Compound, Symmetry, System, lab value, Theory, Remark, Calculated band gap [eV]
GeSiC2, "R3m, No. 160", -, -, r2SCAN meta-GGA, -, 0.6
Hf2ScN, "P63/mmc, No. 194", +2.4% axial strain along [11-20] at fixed cross-section, -, HSE06 hybrid DFT, -, 0.0
(NH4)2NaGaF6, Fm-3m, -, -, HSE06 hybrid DFT, -, 8.4
Sr6Al2Bi, "Immm, No. 71", -, -, r2SCAN meta-GGA, -, 0.0
MgCu5Zn2, "Immm, No. 71", -, -, r2SCAN meta-GGA, -, 0.0
SrPdZn, P63/mmc, -, -, r2SCAN meta-GGA, -, 0.0
In2TiF6, C2/m, -, -, DFT (PBEsol), -, 1.5
RuSbAs, "P21/c, No. 14", "(010) facet, 16.1-Å-thick slab", -, DFT (PBEsol), doubtful: the gap is so narrow that the bands may be crossed or inverted, 0.1
C10H10Cl2N2S2Zn, C2/c, -, -, HSE06 hybrid DFT, -, 3.3
Ba23HgMo8O48, "P-1, No. 2", -, -, r²SCANh, -, 2.9
BaMg2AsBi, "P3m1, No. 156", -, -, HSE12, -, 1.3
cubic EuTiO3, -, structure relaxed at the r²SCAN level, -, HSE06 hybrid DFT, -, 0.6
titanite-type CaSi2O5, "C2/c, No. 15", -, -, DFT (PBEsol), -, 4.9
C3H4O2N2, "C2/c, No. 15", -, -, DD-RSH-CAM, -, 8.1
Sr3Ta6Si4O26, "P-62m, No. 189", -, -, HSE06 with spin-orbit coupling, -, 4.7
r-BN, -, -, "optical gap 5.95 eV (3-layer polytype, 8 K, micro-photoluminescence)", r2SCAN meta-GGA, -, 4.8
La3TeS2, P-3m1, -, -, r2SCAN meta-GGA, -, 0.0
AgMn4Se8, F-43m, -, -, HSE06 hybrid DFT, -, 0.0
K2CdAu4S4, "Ibam, No. 72", -, K2CdAu4S4 (orthorhombic): band gap 2.79 eV, HSE06 hybrid DFT, -, 2.8
D019 MgCd3, P63/mmc, -, "band gap 0 eV (DO_19, a metal, no gap)", r2SCAN meta-GGA, -, 0.0
Sc3Al2Ga2N7, R3m, -, -, HSE06 hybrid DFT, -, 2.3
full-Heusler NbFe2Al, "Fm-3m, No. 225", -, -, LC-ωPBE, -, 5.7
BaSrHf2N4, P21/m, -, -, r2SCAN meta-GGA, -, 1.8
Ag2PdO2, "C2/m, No. 12", -, -, r2SCAN meta-GGA, -, 0.8
GeTe, "Cmc21, No. 36", -, "GeTe (amorphous): optical gap 0.7 eV (298 K, Tauc extrapolation, optical absorption)", r²SCAN+rVV10, -, 0.0
Sn3Se4Te2, "P-3m1, No. 164", constrained to the Pt3Se4Te2 lattice, -, r²SCAN+rVV10, -, 0.0
ZrSn, "Fm-3m, No. 225", -, -, r²SCAN+rVV10, -, 0.0
Cr2IrB2, "Immm, No. 71", -, -, r2SCAN meta-GGA, -, 0.0
CsCrPuCl6, "C2, No. 5", -, -, HSE06 hybrid DFT, -, 3.0
BaAlGaSn2, I-4m2, on the lattice of BaMgGaSn2, -, DFT (PBEsol), -, 0.0
BaTa2S6, "C2/m, No. 12", -, -, HSE06 hybrid DFT, -, 1.9
SiSO4, "P1, No. 1", -, -, r²SCAN+rVV10, -, 0.3